| Formula | Space group | System | experiment | Theory | Result |
|---|---|---|---|---|---|
| monoclinic Fe4ZnGe | C2/m, no. 12 | - | - | r²SCAN | mean Bader charge (Fe) 0.09 e; mean Bader charge (Zn) 0.02 e; mean Bader charge (Ge) -0.36 e |
| triclinic Sr2Hf3O8 | P-1, no. 2 | - | - | HSE06 | theoretical band gap 5.36 eV |
| c-elemental silicon | - | interstitial carbon complexed with interstitial nitrogen | - | HSE06 | binding energy (positive if they attract) (C_i(0) + N_i(0) → C_i–N_i(0)) 3.40 eV; binding energy (positive if they attract) (C_i(0) + N_i(-1) → C_i–N_i(-1)) 3.40 eV |
| BaHo2PdO5 | P4/mbm | (100) surface, ending in Ho over 2 O | - | r²SCAN | outer atoms move out from slab middle (Ho) -0.29 Å |
| rhombohedral SrZnC2O6 | R-3, no. 148 | - | - | HSE06 | lowest optical phonon at the zone centre (negative if imaginary) 92.33 cm⁻¹ |
| tetragonal yttrium vanadate (YVO4) | P4/nbm, no. 125 | - | YVO4 (I41/amd): volume = 13.28 Å³/atom (diffraction) | PET-OMat-S (machine-learned potential) | volume 12.1 Å³/atom |
| tetragonal Cd2PAt | I-42d, no. 122 | - | - | r²SCAN | hole mass (harmonic mean over directions) 0.243 m_e |
| tetragonal TiMnPt6 | P4/mmm, no. 123 | - | - | r²SCAN | mean Bader charge (Ti) 1.70 e; mean Bader charge (Mn) 1.11 e; mean Bader charge (Pt) -0.47 e |
| C4H4MnN8O2 | P21/c | - | - | r2SCAN+rVV10 | energy above hull 520 meV/atom; cohesive energy 4.57 eV/atom; density 2.11 g/cm³ |
| tetragonal TaAgNiCu | I-4m2, no. 119 | - | - | HSE06 | theoretical band gap 0.00 eV |
| tetragonal LaMnAgSi2 | I-4m2, no. 119 | - | - | r2SCAN + spin-orbit coupling | orbital moments (spins along c, Ag) 0.007 μB; orbital moments (spins along a, Ag) 0.004 μB |
| tetragonal Pt7ZnGe2Bi2 | I4/mmm, no. 139 | - | - | r²SCAN | formation energy -0.32 eV/atom |
| orthorhombic Ba3AlAs3 | Pnma, no. 62 | - | - | HSE06 | theoretical least direct gap 1.00 eV; theoretical band gap with spin-orbit coupling 0.94 eV |
| triclinic C12H23Al2NO | P-1, no. 2 | - | - | r2SCAN+rVV10 | field gradient Vzz (N) 5.70 ×10²¹ V/m²; field gradient's asymmetry (N) 0.82; quadrupole coupling size (N) 2.82 MHz; highest NQR line (N) 2.70 MHz; field gradient Vzz (O) -19.3 ×10²¹ V/m²; field gradient's asymmetry (O) 0.69 |
| orthorhombic Sr2IrGa | Amm2, no. 38 | - | - | r²SCAN | density 6.40 g/cm³; energy above competing phases 54 meV/atom; cohesive energy 3.84 eV/atom; states at Fermi level 0.39 per eV per atom |
| orthorhombic Na2YbNb2O7 | Imm2, no. 44 | - | - | HSE06 | theoretical band gap 0.62 eV |